Values from experiment

- Ga3Pu (β, R-3m, hexagonal axes, 48 atoms per cell): volume of the unit cell (experimental) 926.5 Å³
- C6H4F (Fdd2, Z = 16, 293 K, diffraction): volume of the unit cell (experimental) 1802 Å³
- Li2Pd (P6/mmm, 3 atoms per cell, powder X-ray diffraction): volume of the unit cell (experimental) 42.37 Å³
- CrS (NiAs type, P63/mmc, 4 atoms per cell, composition may deviate from nominal): volume of the unit cell (experimental) 59.72 Å³
- TbZn (Pm-3m, Z = 1, diffraction): volume of the unit cell (experimental) 45.16 Å³
- MgWO4 (P2/c, Z = 2, diffraction): volume of the unit cell (experimental) 132 Å³
- CsPb2Cl5 (I4/mcm, 32 atoms per cell, powder XRD): volume of the unit cell (experimental) 976.1 Å³
- Bi2AuO5 (P4/ncc, Z = 4, diffraction): volume of the unit cell (experimental) 453.3 Å³
- C8H9N3O2S2 (P-1, 48 atoms per cell, 293 K, diffraction): volume of the unit cell (experimental) 505.3 Å³
- Ti2N (ε, tetragonal, P42/mnm, Z = 2): volume of the unit cell (experimental) 73.94 Å³
- MnCr2O4 (Fd-3m, 56 atoms per cell, 298 K, neutron powder diffraction): volume of the unit cell (experimental) 600.3 Å³
- Zn2PH2CO7 (P21/c, 52 atoms per cell, 293 K, diffraction): volume of the unit cell (experimental) 528.9 Å³